Simulation summary

compound  symmetry  case  method  computed bandgap [eV]  observed
RhNi8Fe2  C2/m  -  r2SCAN meta-GGA  0.00  -
CuY5Se4  C2/m  -  HSE06 hybrid DFT  0.00  -
Ga2InP2As  I-4m2  -  HSE06 hybrid DFT  1.64  -
C6H5AsN2S2  P-1  -  HSE06 hybrid DFT  2.20  -
PbFCl-type yttrium sulfofluoride  -  -  HSE06 hybrid DFT  2.28  -
ordered Zr0.25Ti0.5Hf0.25O2  Cmmm  -  PBEsol0  4.45  -
ZrOTe  P4/nmm  -  DD-r2SCANH with spin-orbit coupling  1.18  -
WTaNaO6  Imma  -  HSE06 hybrid DFT  4.31  -
Bi2Si3O9  P63/m  +1.2% uniaxial strain parallel to [1-100]  M11  10.68  -
ordered CsCuTe0.75Se0.25  Cm  -3% uniaxial strain parallel to [100]  GW (G₀W₀@PBEsol)  2.47  -
Ni5SnSi  P4/mmm  -  r2SCAN meta-GGA  0.00  -
AlWNb  Fmm2  -  DFT (PBEsol)  0.00  -
Nb3TeCl7  P-3m1  2D sheet, 1-layer  HSE06+D3(BJ)  1.67  -
BaSnO3 (barium metastannate)  P21/m  -  DFT (PBEsol)  2.67  BaSnO3 (Pm-3m): band gap 3.15 eV (powder, diffuse reflectance)
MnAg2F6  P42/mnm  -  HSE06 hybrid DFT  2.55  -
Cr2Ga3La3O12  Ia-3d  -  HSE06 hybrid DFT  4.44  -
beta1-AlCu3  Fm-3m  -  HSE06 hybrid DFT  0.00  -
KSnSe2S  P-1  -  DFT (PBEsol)  0.97  -
SrNaTeF  P4/nmm  -  r2SCAN+rVV10  2.87  -
ThPbRa2O6  R-3  -  r2SCAN meta-GGA  2.77  -
Mn4RhPdNi2  Cmmm  at 10 GPa  r2SCAN meta-GGA  0.00  -
ordered ScTe0.5S0.5  R3m  +1% equibiaxial strain in (11-20)  BEEF-vdW  0.00  -
SnAgSi2Te6  C2/c  -  r2SCAN+rVV10  0.00  -
C11H15CuCl2N2O2  P1  constrained to the C11H15AuCl2N2O2 lattice  PBEsol+DMFT  0.44  -
Ga2PdI8  C2/m  -  HSE06 hybrid DFT  1.90  -
In2Pt2B  Immm  -  HSE06 hybrid DFT  0.00  -
BiScSb2Se6  Cm  -  HSE06+D3  1.20  -
Ba4IrO6(O2)  C2/m  -  HSE06 hybrid DFT  1.99  -
Bi3(TeO6)(BO3)  P63  on the r2SCAN structure  HISS  4.61  -
Co3HfB2  P6/mmm  constrained to the VCo3B2 lattice  r2SCAN+rVV10  0.00  -
CdK2GeO4  I-4  -  HISS  4.91  -
FeZr2P2  C2/m  -  HSE06 hybrid DFT  0.00  -